Calculated properties

Sr2FeRhO6 (I4/mmm) by r2SCAN meta-GGA -> largest atomic moment 3.38 μB, magnetisation 0.59 T, size of the spin polarisation at Fermi level 47 %, lead of parallel spins over the best other order 20 meV per magnetic atom
In2AlAs3 (P3m1) by r2SCAN meta-GGA -> volume 26.5 Å³/atom
Ba2GaGeN (P21/m) by a calculation of effective masses (r2SCAN on HSE06's structure, without spin-orbit coupling) -> hole mass in the lightest direction 0.09 mₑ, hole mass in the heaviest direction 23.92 mₑ, holes' distance to the next band at their edge 0.58 eV, electrons' least distance to the next band, among the states near their edge 0.00 eV, holes' least distance to the next band, among the states near their edge 0.40 eV, mean mass of the heavier carrier in r2SCAN 0.45 mₑ
ZnAgP (#216) by PET-MAD-S 1.6 (machine-learned potential) -> lowest optical phonon at the zone centre (negative if imaginary) 116.1 cm⁻¹
HgMoO4 (I41/a) by r2SCAN+D4 -> net moment 0.00 μB/atom
GaAs–AlAs alloy (35% AlAs) doped with Zn to 10^19.1 cm⁻³, grown at 520 °C, anion share 0.5 and a hydrogen partial pressure of 10^−3 bar, with a post-growth anneal at 350 °C by VASP (PBEsol) -> log10 of the holes per cm³ 19.10, acceptor level 0.0376 eV, supersaturation -0.264 eV
ZnW4B4 (#71) by DFT (PBE) -> density 14.25 g/cm³, cohesive energy 6.87 eV/atom, states at Fermi level 0.31 per eV per atom
SnCa (#63), lattice fixed to that of BaSn by DFT (PBEsol) -> phonon-limited resistivity at 300 K 103.8 μΩ cm
VKB2O6 (#8) by r2SCAN meta-GGA -> volume 12.9 Å³/atom
Nb2Hf2S5 (#156) by r2SCAN+rVV10 -> volume 17.4 Å³/atom
InCuPd2 (#139) by r2SCAN meta-GGA -> phonon-limited resistivity at 300 K along the best direction in r2SCAN 2.47 μΩ cm, ratio of the highest to the lowest resistivity by direction in r2SCAN 1.85, phonon-limited resistivity at 77 K by Ziman's formula in r2SCAN 0.67 μΩ cm, rise of the phonon-limited resistivity with temperature at 300 K in r2SCAN 0.35 % per K, Drude lifetime of the electrons at 300 K 27.5 fs, plasma energy in r2SCAN 7.06 eV
Sr2NiCrO5 (Ima2) by r2SCAN+U -> largest atomic moment 1.69 μB, magnetisation 0.00 T, lead of parallel spins over the best other order -40 meV per magnetic atom
h-BN-type magnesia by HSE06 hybrid DFT -> calculated band gap 5.05 eV; vs lab value: MgO (Fm-3m): band gap 7.8 eV
LiBF4 (I41/amd) by HSE06 hybrid DFT -> volume 10.2 Å³/atom; vs lab value: LiBF4 (P3121): volume 12.67 Å³/atom (200 K, diffraction)
Re3Ta (#221), nonmagnetic calculation by r2SCAN meta-GGA -> energy of formation 0.08 eV/atom
Al2GaPAs2 (#156), (11-20)-oriented surface, thickness t = 7.9 Å by HSE06@PBE -> calculated band gap 1.79 eV
SnMn2O6 (#136) by r2SCAN meta-GGA -> calculated band gap 1.17 eV
tetragonal spinel cadmium manganite, double counting: following, kelvin: 600 by PBEsol+DMFT at 600 K -> magnetic ions' share of the states at the poorer edge of the gap by DMFT, taken as 0 if there is no gap or a wide band sets it 65 %, mean lasting moment of the Mn atoms by DMFT 3.9 μB
W2MoB (Amm2) by a learned potential, which relaxed it where DFT didn't -> volume, as a learned potential alone relaxes it 13.50 Å³ per atom, formation energy, as a learned potential alone relaxes it 0.127 eV per atom, energy above rivals, as a learned potential alone relaxes it 371 meV per atom
wurtzite aluminum nitride, at a pressure of 1.5 GPa by PET-OMAD-S (machine-learned potential) -> mean lattice thermal conductivity at 300 K 312.9 W/(m K), lattice thermal conductivity across the c axis at 300 K 325.9 W/(m K), lattice thermal conductivity along the c axis at 300 K 286.8 W/(m K), mean lattice thermal conductivity at 300 K with a single isotope of each element 313.3 W/(m K); vs lab value: AlN (hexagonal, P63mc) at ambient pressure: thermal conductivity 285 W/(m K); AlN (wurtzite, P63mc) at ambient pressure: thermal conductivity 2.85 W/(cm K), or 285 W/(m K) (300 K, highest measured value), thermal conductivity 180 W/(m K) (ceramic)
ScRhH3 (Cmcm) by r2SCAN meta-GGA -> phonon-limited resistivity at 300 K 8.4 μΩ cm
AgSbP2Se6 (#163) by HSE06 hybrid DFT -> calculated band gap 1.62 eV
tetragonal barium peroxide by SevenNet-0 (machine-learned potential) -> lowest optical phonon at the zone centre (negative if imaginary) 162.7 cm⁻¹
cubic indium(III) phosphide (#216), -1.5% isotropic strain within the (111) plane by PBEsol on HSE06 bands + spin-orbit coupling -> electron mobility at 300 K (mean over directions) 3539 cm²/(V s), electron mobility at 300 K (in the strained plane, on average) 3426 cm²/(V s), electron mobility at 300 K (normal to the strained plane) 3763 cm²/(V s), hole mobility at 300 K (mean over directions) 233.5 cm²/(V s), hole mobility at 300 K (in the strained plane, on average) 299.3 cm²/(V s), hole mobility at 300 K (normal to the strained plane) 101.8 cm²/(V s); vs lab value: unstrained InP (F-43m): electron mobility 4500 cm²/(V s) (298 K, representative value), hole mobility 150 cm²/(V s) (low-field)